Simulation summary

## molybdenum borocarbide (Mo2BC) (Cmcm, no. 63)
r2SCAN, harmonic, at constant volume results
lattice specific heat at 298 K in the harmonic approximation (r2SCAN): 72.8 J/(mol K)

## Hf2TiTaAl3 (P6mm, no. 183)
r2SCAN, harmonic, at constant volume results
lattice specific heat at 298 K in the harmonic approximation (r2SCAN): 158.2 J/(mol K)

## Cd4ZnS5 (I-4, no. 82)
r2SCAN+rVV10, harmonic, at constant volume results
lattice specific heat at 298 K in the harmonic approximation (r2SCAN): 230 J/(mol K)

## Li3Mn3O8 (R-3m)
r2SCAN, harmonic, at constant volume results
lattice specific heat at 298 K in the harmonic approximation (r2SCAN): 252 J/(mol K)

## Sc4As3Se (Cmmm, no. 65)
r2SCAN, harmonic, at constant volume results
lattice specific heat at 298 K in the harmonic approximation (r2SCAN): 186.4 J/(mol K)

## TaAu4 (I4/mmm, no. 139)
r2SCAN, harmonic, at constant volume results
lattice specific heat at 298 K in the harmonic approximation (r2SCAN): 122.0 J/(mol K)

## La2AsI2 (P-3m1, no. 164)
r2SCAN+rVV10, harmonic, at constant volume results
lattice specific heat at 298 K in the harmonic approximation (r2SCAN): 121.5 J/(mol K)

## Ta3GaN (Cmcm, no. 63)
r2SCAN, harmonic, at constant volume results
lattice specific heat at 298 K in the harmonic approximation (r2SCAN): 109.5 J/(mol K)

## Zn3BeTe4 (Pmn21, no. 31)
r2SCAN+rVV10, harmonic, at constant volume results
lattice specific heat at 298 K in the harmonic approximation (r2SCAN): 185.6 J/(mol K)

## stannite copper cadmium tin sulfide (Cu2CdSnS4) (I-42m, no. 121)
r2SCAN, harmonic, at constant volume results
lattice specific heat at 298 K in the harmonic approximation (r2SCAN): 183.2 J/(mol K)

## zinc telluride (ZnTe)
r2SCAN+rVV10, harmonic, at constant volume results
lattice specific heat at 298 K in the harmonic approximation (r2SCAN): 48.0 J/(mol K)
observed: heat capacity = 51 J/(mol K) (cubic, 300 K)

## BiAl2Se4 (P4/nnc, no. 126)
r2SCAN+rVV10, harmonic, at constant volume results
lattice specific heat at 298 K in the harmonic approximation (r2SCAN): 160.3 J/(mol K)

## titanium carbide (TiC) (P63/mmc, no. 194)
r2SCAN, harmonic, at constant volume results
lattice specific heat at 298 K in the harmonic approximation (r2SCAN): 35.6 J/(mol K)
observed: TiC (Fm-3m): heat capacity = 33.58 J/(mol K) (298.15 K)

## HgCdTeSe (R3m, no. 160)
r2SCAN+rVV10, harmonic, at constant volume results
lattice specific heat at 298 K in the harmonic approximation (r2SCAN): 97.2 J/(mol K)

## Sc3PtZn2 (P-3m1, no. 164), element: Pt
r2SCAN, harmonic, at constant volume results
lattice specific heat at 298 K in the harmonic approximation (r2SCAN): 142.2 J/(mol K)

## ZrCoGa (P-62m, no. 189)
r2SCAN, harmonic, at constant volume results
lattice specific heat at 298 K in the harmonic approximation (r2SCAN): 70.2 J/(mol K)

## delafossite CuCoO2 (R-3m, no. 166), element: Cu
r2SCAN, harmonic, at constant volume results
lattice specific heat at 298 K in the harmonic approximation (r2SCAN): 70.8 J/(mol K)

## Lu4MgGe4 (Pnma, no. 62)
r2SCAN, harmonic, at constant volume results
lattice specific heat at 298 K in the harmonic approximation (r2SCAN): 215.1 J/(mol K)

## LuB2C2 (Pbam, no. 55)
r2SCAN, harmonic, at constant volume results
lattice specific heat at 298 K in the harmonic approximation (r2SCAN): 68.0 J/(mol K)

## Ni3Ge4 (C2/m)
r2SCAN, harmonic, at constant volume results
lattice specific heat at 298 K in the harmonic approximation (r2SCAN): 163.8 J/(mol K)

## ScTi2N3 (P-3m1, no. 164)
r2SCAN, harmonic, at constant volume results
lattice specific heat at 298 K in the harmonic approximation (r2SCAN): 109.2 J/(mol K)

## ScTi2B2N2 (R-3m, no. 166)
r2SCAN, harmonic, at constant volume results
lattice specific heat at 298 K in the harmonic approximation (r2SCAN): 116.2 J/(mol K)

## HfSi2O6 (C2/c, no. 15)
r2SCAN, harmonic, at constant volume results
lattice specific heat at 298 K in the harmonic approximation (r2SCAN): 144.0 J/(mol K)

## dysprosia (Dy2O3) (Pbcn, no. 60)
r2SCAN, harmonic, at constant volume results
lattice specific heat at 298 K in the harmonic approximation (r2SCAN): 102.5 J/(mol K)
observed: Dy2O3 (Ia-3): heat capacity = 116.3 J/(mol K) (298.15 K, evaluated compilation)